Computed values

PdTa₂Si₂ in Immm, no. 71 / MS1 / electronic DOS in a window of about ±0.2 eV centered on the Fermi energy 0.270 states/eV per atom
Cu₄PdYb in F4̄3m, no. 216 / optB88-vdW (remark: doubtful) / electronic DOS in a window of about ±0.2 eV centered on the Fermi energy 0.235 states/eV per atom
Y₃Se₂ (112̄0) surface in R3̄c, no. 167, 13.7 Å film / DFT-r2SCAN / electronic DOS in a window of about ±0.2 eV centered on the Fermi energy 0.724 states/eV per atom
PtRuO₄ in Cmmm, no. 65 / DFT-HSE06 (remark: doubtful: the run may have ended in a false, metastable or unconverged electronic or spin state) / electronic DOS in a window of about ±0.2 eV centered on the Fermi energy 0.211 states/eV per atom
Ti₃C in Cmmm, no. 65 / DFT-PBEsol / electronic DOS in a window of about ±0.2 eV centered on the Fermi energy 0.721 states/eV per atom / average band velocity magnitude at EF 2.808 10⁵ m/s / isotropically averaged Drude plasma energy 3.613 eV / product of resistivity and electron mean free path, averaged over directions 12.45 10⁻¹⁶ Ω m²
Heusler NbCo2Al in Fm-3m / TM / electronic DOS in a window of about ±0.2 eV centered on the Fermi energy 0.243 states/eV per atom / average band velocity magnitude at EF 3.945 10⁵ m/s / spin polarisation near the Fermi level 99.57 % / maximum site-projected spin moment 1.063 μB [experiment: ordered moment = 0.67 μB (for Co)]
Sn₃NiPt₂La₃ (101̄0) surface in P6̄2m, no. 189, 6.6 Å film / DFT-PBEsol / electronic DOS in a window of about ±0.2 eV centered on the Fermi energy 0.877 states/eV per atom
SrIrNi in Imma, +1.6% uniaxial strain along [100] / DFT-HSE06 / electronic DOS in a window of about ±0.2 eV centered on the Fermi energy 0.489 states/eV per atom / E_strained − E_unstrained 1.990 meV atom⁻¹ / uniaxial stress (+ tensile, − compressive) 2.226 GPa
SrZn2 in P4/nmm, on the lattice of SrAl2 / DFT-r2SCAN / electronic DOS in a window of about ±0.2 eV centered on the Fermi energy 0.654 states/eV per atom / isotropically averaged Drude plasma energy 4.618 eV / Drude ħω_p (ab-plane component) 5.320 eV / Drude plasma frequency for light polarized along c 2.715 eV / product of resistivity and electron mean free path, averaged over directions 14.05 10⁻¹⁶ Ω m² / (ρλ)_ab 10.72 10⁻¹⁶ Ω m²
RhMn₃ in Pm3̄m, no. 221, +2.25% biaxial strain in the (001) plane / GW (G0W0@PBE) / electronic DOS in a window of about ±0.2 eV centered on the Fermi energy 1.371 states/eV per atom / spin polarisation near the Fermi level 13.41 %
AuTa₄ in I4/m, no. 87, -1% biaxial strain in the (110) plane / DFT-PBEsol / electronic DOS in a window of about ±0.2 eV centered on the Fermi energy 0.850 states/eV per atom / E_strained − E_unstrained 2.915 meV atom⁻¹ / ⟨σ∥⟩ (tension positive) -2.729 GPa
Zn₂AgCu in Fm3̄m, no. 225, on the lattice of PdAgZn2 / HISS / electronic DOS in a window of about ±0.2 eV centered on the Fermi energy 0.209 states/eV per atom / average band velocity magnitude at EF 16.53 10⁵ m/s
Hf2Sn in I4/mmm / DFT-PBEsol / electronic DOS in a window of about ±0.2 eV centered on the Fermi energy 0.507 states/eV per atom / average band velocity magnitude at EF 3.365 10⁵ m/s / polycrystalline shear modulus in the Voigt-Reuss-Hill approximation 48.55 GPa / Hill Young's modulus EH 128.5 GPa / elastic stiffness coefficient c11 152.2 GPa / elastic stiffness coefficient c12 131.6 GPa
TiTaCN in Pmm2, no. 25 / DFT-PBEsol / electronic DOS in a window of about ±0.2 eV centered on the Fermi energy 0.796 states/eV per atom / average band velocity magnitude at EF 2.645 10⁵ m/s / polycrystalline shear modulus in the Voigt-Reuss-Hill approximation 134.6 GPa / Hill Young's modulus EH 347.2 GPa / isotropically averaged Drude plasma energy 4.083 eV / product of resistivity and electron mean free path, averaged over directions 9.125 10⁻¹⁶ Ω m²
AlHf₄P in I422, no. 97 / DFT-r2SCAN / electronic DOS in a window of about ±0.2 eV centered on the Fermi energy 0.337 states/eV per atom / isotropically averaged Drude plasma energy 2.893 eV / Drude ħω_p (ab-plane component) 2.553 eV / Drude plasma frequency for light polarized along c 3.473 eV / product of resistivity and electron mean free path, averaged over directions 26.24 10⁻¹⁶ Ω m² / (ρλ)_ab 34.45 10⁻¹⁶ Ω m²
TiZrSi₂ in Pmc2₁, no. 26 / MGGAC / electronic DOS in a window of about ±0.2 eV centered on the Fermi energy 0.266 states/eV per atom
Al₃Au₂ in P3̄m1, no. 164 / r²SCAN+D3(BJ)+SOC / electronic DOS in a window of about ±0.2 eV centered on the Fermi energy 0.259 states/eV per atom
Mo₂W₂Nb₃ (101̄1) surface in R3̄m, no. 166, 3.8 Å film / optPBE-vdW / electronic DOS in a window of about ±0.2 eV centered on the Fermi energy 1.301 states/eV per atom
Zn₈Ni in I4/mmm, no. 139, on the lattice of NiAg8 / HSE03 / electronic DOS in a window of about ±0.2 eV centered on the Fermi energy 0.369 states/eV per atom
PtTe₂ in P6₃mc, no. 186 / LDA (VWN) / electronic DOS in a window of about ±0.2 eV centered on the Fermi energy 0.350 states/eV per atom
Ni₂SrSi (100) surface in Pmmn, no. 59, 6.0 Å film / DFT (LDA) / electronic DOS in a window of about ±0.2 eV centered on the Fermi energy 0.646 states/eV per atom
SnCu₅ in Cmmm, no. 65, at 8 GPa / DFT-PBEsol / electronic DOS in a window of about ±0.2 eV centered on the Fermi energy 0.276 states/eV per atom
Ir₂SrAs₂ in I4/mmm, no. 139 / DFT-r2SCAN / electronic DOS in a window of about ±0.2 eV centered on the Fermi energy 0.402 states/eV per atom / polycrystalline shear modulus in the Voigt-Reuss-Hill approximation 25.55 GPa / Hill Young's modulus EH 70.64 GPa / elastic stiffness coefficient c11 208.4 GPa / elastic stiffness coefficient c12 94.44 GPa / elastic stiffness coefficient c13 61.12 GPa
MAX-phase InZr₂N / TM / electronic DOS in a window of about ±0.2 eV centered on the Fermi energy 0.409 states/eV per atom